## TiO2 (P42/mnm, Z = 2, diffraction)
Lab-measured results
cell volume V: 62.36 Å³